Calculated properties

Task: estimate the r²SCAN with HSE06 band edges result for the H interstitial in Al2SrSb2O7 (R32) (remark: further charges may be stable).
Answer: trap level Et − Ev (1-/1+) 3.12 eV and trap depth Ec − Et (1-/1+) 1.25 eV

Q: What does r2SCAN meta-GGA give for Fe5Si3 (P63/mcm)?
A: The ε2^inter(3 eV) is 13 and the ε2^inter(5 eV) is 8.1.

Task: estimate the r2SCAN meta-GGA result for InSc2O (Cmcm).
Answer: unscreened plasma energy of the conduction electrons 2.77 eV, smallest eigenvalue of the unscreened plasma frequency tensor 1.74 eV, lowest plasmon excitation energy 13.17 eV, solar absorptance αs (opaque) 49 %, luminous transmittance T_lum for a 10 nm thin film 29 % and hyperbolic bandwidth 0.00 eV

Q: What does r2SCAN meta-GGA give for Hf3TiRu2 (P4/mmm)?
A: The ρλ product along the least favorable axis is 27.3 ×10⁻¹⁶ Ω m².

Q: What does r2SCAN meta-GGA give for RhVH (P4/mmm)?
A: The V-site Vzz is 0.60 ×10²¹ V/m², the V-site field-gradient asymmetry parameter is 0.00, the magnitude of the V quadrupole coupling constant is 0.760 MHz, the highest zero-field quadrupole resonance frequency of the V nuclei is 0.163 MHz, the Rh-site Vzz is 3.10 ×10²¹ V/m² and the Rh-site field-gradient asymmetry parameter is 0.00.

Task: estimate the r²SCAN+rVV10 result for a neutral Te vacancy in Ge5As2Te8 (P-3m1) (site 2d at 1/3 2/3 0.32, Te-rich) (remark: Another defect let the crystal relax to a form that is 7 meV per atom lower, so the crystal is unstable at 0 K, and these numbers are for the undistorted form).
Answer: defect formation enthalpy ΔHf 1.4 eV

Q: What does r2SCAN meta-GGA give for the (10-10) surface of LaAl2Ge2 (P-3m1) (ending in half a plane of La over AlGe)?
A: The E_vac − EF is 2.8 eV.

Q: What does r2SCAN meta-GGA give for LaTiNbO6 (C2)?
A: The Ti-site Vzz is -2.75 ×10²¹ V/m², the Ti-site field-gradient asymmetry parameter is 0.65, the magnitude of the Ti quadrupole coupling constant is 16.4 MHz, the highest zero-field quadrupole resonance frequency of the Ti nuclei is 3.36 MHz, the Nb-site Vzz is 4.73 ×10²¹ V/m² and the Nb-site field-gradient asymmetry parameter is 0.74.

Task: estimate the r2SCAN meta-GGA result for PdNiTe (Pnma).
Answer: N_3d(EF) of Ni in states/(eV·Ni atom) 0.60, N_4d(EF) of Pd in states/(eV·Pd atom) 0.31, N_5s(EF) of Te in states/(eV·Te atom) 0.064 and N_5p(EF) of Te in states/(eV·Te atom) 0.38

Q: What does r2SCAN meta-GGA give for In5Ir3Sr2 (Cmc2_1)?
A: The N(EF) is 0.47 per eV per atom.

Q: What does HSE06 hybrid DFT give for itsiite (CaBa2Si4B2O14)?
A: The calculated energy band gap is 6.7 eV.

Task: estimate the r2SCAN meta-GGA result for GaVTiN (P-3m1).
Answer: N_3d(EF) of Ti in states/(eV·Ti atom) 0.59, N_3d(EF) of V in states/(eV·V atom) 0.99, N_4s(EF) of Ga in states/(eV·Ga atom) 0.009, N_4p(EF) of Ga in states/(eV·Ga atom) 0.12 and N_2p(EF) of N in states/(eV·N atom) 0.053

Q: What does r2SCAN meta-GGA give for Zr4GeN2 (Cmcm)?
A: The magnitude of the N quadrupole coupling constant is 0.689 MHz and the highest zero-field quadrupole resonance frequency of the N nuclei is 0.666 MHz.

Q: What does optB88-vdW give for GaIn2Ag (Cm) (remark: doubtful)?
A: The near-Fermi-level density of states (DOS, window half-width ≈ 0.2 eV) is 0.305 states/eV per atom and the average Fermi velocity is 10.64 10⁵ m/s.

Q: What does HSE06 hybrid DFT give for NiAs-type NbS (P63/mmc)?
A: The volume is 15 Å³/atom.
In experiments on NbS (P63/mmc), the volume is 15.42 Å³/atom (diffraction).

Q: What does r2SCAN meta-GGA give for Cr2ZrO8 (Pmn21)?
A: The calculated energy band gap is 2.6 eV.

Task: estimate the r2SCAN meta-GGA result for Ca2WO5 (P21/c).
Answer: hole mass along the b-axis 3.1 m₀, valence-band hole effective mass at an angle of 9° to the reciprocal axis a* 6.3 m₀ and m* of holes at 9° from the c-axis 15 m₀

Q: What does r²SCAN+rVV10 and r²SCAN give for K3BS3 (P2_1/c)?
A: The ν of the strongest IR band is 809 1/cm, the integrated molar absorption coefficient of the strongest IR band is 620 km/mol, the total infrared intensity is 2089 km/mol and the highest LO frequency of the IR-active modes is 843 1/cm.

Q: What does r2SCAN meta-GGA give for SrCuS2O8 (P-1)?
A: The incompressibility is 61 GPa.

Q: What does DFT (PBEsol) give for ZnPt2Ca2 (Immm)?
A: The calculated energy band gap is 0.0 eV.

Q: What does r2SCAN meta-GGA give for FeRh2Cu (P4/mmm)?
A: The nearest-neighbour Fe–Rh distance is 2.57 Å and the nearest-neighbour Rh–Cu distance is 2.57 Å.

Task: estimate the r²SCAN+rVV10 result for ordered WSe0.5S1.5 (P-6m2).
Answer: average volume of tungsten atoms by Bader partitioning 13.1 Å3, average volume of selenium atoms by Bader partitioning 22.8 Å3 and average volume of sulfur atoms by Bader partitioning 21.2 Å3

Q: What does MACE-MPA-0 (machine-learned potential) give for TiIrRh (P2/c) (2 + 2 superlattice)?
A: The incompressibility is 236 GPa.

Q: What does r²SCAN+U give for FeCuTeO6 (P4_2nm)?
A: The Pugh's ductility index (B/G) is 2.00, the longitudinal wave speed cL is 7.38 km/s, the vt is 4.04 km/s, the average acoustic velocity is 4.50 km/s, the ΘD is 612 K and the theoretical minimum κL is 1.8 W m-1 K-1.

Task: estimate the PBEsol+D3(BJ) result for CNH6F (R3m) (+1.5% biaxial strain in the (0001) plane, other dimensions held).
Answer: lowest zone-center optical phonon frequency (negative if imaginary) 144.2 1/cm

Task: estimate the PET-OMAD-S (machine-learned potential) result for SnZnPb3Te5 (R3m).
Answer: lowest zone-center optical phonon frequency (negative if imaginary) 24.10 1/cm

Q: What does r²SCAN+rVV10 give for Bi4PtPdSr2 (Amm2)?
A: The volume is 29 Å³/atom.

Q: What does r²SCAN+rVV10 give for CuYTe2 (P2/m)?
A: The G-modulus is 22.8 GPa, the modulus of elasticity is 59.4 GPa, the Poisson's ratio σ is 0.30, the D_calc is 6.16 g/cm^3, the B is 50.1 GPa and the Ranganathan–Ostoja-Starzewski anisotropy index is 1.4.

Task: estimate the r²SCAN+rVV10 result for ordered Ba0.5Ca0.5Te (Pmmn).
Answer: C44 14.1 GPa, C55 36.7 GPa and C66 14.0 GPa

Q: What does r2SCAN meta-GGA give for KMoTeO6 (P-31c)?
A: The maximum sphere-projected spin moment is 0.43 Bohr magnetons.

Q: What does r²SCAN with HSE06 band edges give for Ge at the Al position in corundum (alumina)?
A: The ZPL energy for hole capture by the -1 charge state is 5.41 eV, the structural relaxation energy after a defect of charge -1 captures a hole is 1.49 eV, the average phonon energy for hole capture in charge state -1 is 76 meV, the lower bound to the Huang-Rhys S factor for hole capture at a centre in charge state -1 is 19.6, the classical barrier height Eb for nonradiative h⁺ capture at q = -1 is 2.59 eV and the peak emission energy Eem for hole capture at charge -1 (if radiative) is 3.93 eV.

Task: estimate the r²SCAN + SOC result for electrons in P2S7 (P21/c).
Answer: Seebeck coefficient S at T = 900 K and doping concentration 1e+18 cm⁻³ -716 uV/K, Seebeck coefficient S at T = 900 K and doping concentration 1e+19 cm⁻³ -517 uV/K, Seebeck coefficient S at T = 900 K and doping concentration 1e+20 cm⁻³ -319 uV/K and Seebeck coefficient S at T = 900 K and doping concentration 1e+21 cm⁻³ -124 uV/K